Computed values

AMSET without the carriers' screening of phonons (r2SCAN's bands fitted to HSE06's, with spin-orbit coupling) predicts that ordered Mg0.75Cd0.25Sb2 (space group No. 1) has a p-type Seebeck coefficient S (10¹⁹ cm⁻³, 600 K, AMSET) of 437 μV/K and an inverse hole lifetime due to polar phonons in the impurity-free crystal at 600 K of 56.3 per ps.
DFT (r2SCAN) gives MnNiPt3 (space group Cmcm) a DOS at E_F with SOC of 0.66 per eV per atom and an E_coh (SOC) of 5.03 eV/atom.
DFT (r2SCAN) gives WC-type NbN (space group No. 187) a pressure coefficient of the highest-frequency mode of 3.7 cm-1/GPa, a Gruneisen parameter of the highest phonon mode of 2.30, a lowest mode gamma of vibrations at 50 cm-1 or higher of 1.64 and a B_0 of 330 GPa. Measurements on NbN (hexagonal epsilon-NbN, P63/mmc) find a bulk modulus of 373.3 GPa (ceramic, 300 K, ultrasonic interferometry).
r2SCAN with spin–orbit coupling gives electron transport in Ba3B2N4 (space group No. 19) a Seebeck coefficient S at T = 900 K and doping concentration 1e+18 cm⁻³ of -659 μV/K, a Seebeck coefficient S at T = 900 K and doping concentration 1e+19 cm⁻³ of -460 μV/K, a Seebeck coefficient S at T = 900 K and doping concentration 1e+20 cm⁻³ of -264 μV/K and a Seebeck coefficient S at T = 900 K and doping concentration 1e+21 cm⁻³ of -92 μV/K.
DFT (r2SCAN) gives Ag3In8Ga (space group No. 221) an Ag 4d contribution to N(E_F) in states per eV per Ag atom of 0.051, an In 5s contribution to N(E_F) in states per eV per In atom of 0.11, an In 5p contribution to N(E_F) in states per eV per In atom of 0.29, a Ga 4s contribution to N(E_F) in states per eV per Ga atom of 0.063 and a Ga 4p contribution to N(E_F) in states per eV per Ga atom of 0.18.
DFT (r2SCAN) predicts that NbFeNiRh (space group No. 47) has a formation energy per atom of -0.26 eV/atom.
DFT (r2SCAN) gives LaVN2 (space group No. 5) a La 5d contribution to N(E_F) in states per eV per La atom of 0.23, a La 4f contribution to N(E_F) in states per eV per La atom of 0.063, a V 3d contribution to N(E_F) in states per eV per V atom of 0.46 and a N 2p contribution to N(E_F) in states per eV per N atom of 0.054.
r2SCAN+U gives Fr2TlCrF6 (space group Fm-3m) a Cr spin moment magnitude (with SOC) of 2.42 μ_B and a net spin moment with SOC of 3.00 μB per formula unit.
DFT (r2SCAN) predicts that fluorite-type TmH2 has an interband part of Im ε(ω) at a photon energy of 0.5 eV of 0.00, an interband part of Im ε(ω) at a photon energy of 0.75 eV of 0.00, an interband part of Im ε(ω) at a photon energy of 1 eV of 0.00, an interband part of Im ε(ω) at a photon energy of 1.25 eV of 0.00, an interband part of Im ε(ω) at a photon energy of 1.5 eV of 0.00 and an interband part of Im ε(ω) at a photon energy of 2 eV of 0.00.
DFT (r2SCAN) gives Mg2Ag3Sn (space group No. 10) a formation energy per atom of -0.10 eV/atom.
r2SCAN with HSE06's shift predicts that a-Ta0.58Pb0.42Ox (remark: a learned potential made the glass) has a calculated Tauc gap of 4.096 eV and a refractive index at a wavelength of 633 nm of 2.224.
MACE-MPA-0 (machine-learned potential) gives Sr2NiGe(11-20) (space group No. 160) (8.4 Å slab) a surface energy σ of 0.58 J m⁻².
r2SCAN+rVV10 gives C10H9BrClNO2 (space group No. 4) an elastic stiffness C46 of 1.3 GPa.
r2SCAN+U predicts that AgCu(SeO4)2 (space group No. 2) has a formation energy per atom of -0.68 eV/atom.
r2SCAN+rVV10 predicts that Mn2TaS6 (space group No. 12) has an averaged Mn self-IFC of 175 N/m, an averaged Ta self-IFC of 181 N/m and an averaged S self-IFC of 137 N/m.
r2SCAN+rVV10 predicts that Imm2 Cu2GeTe3(121) on Pnnm FeP2(001) has a shortest distance across the interface of 2.33 angstrom and a dipole-induced potential shift at the interface of -0.35 eV.